compound, symmetry, method, valence-band-to-4f charge-transfer energy [eV], lanthanide valence in the Hubbard-I approximation
Ba2EuNbO6, I4/m, "the Hubbard-I limit (on PBEsol, with multiplets scaled to measurement)", 3.3, 3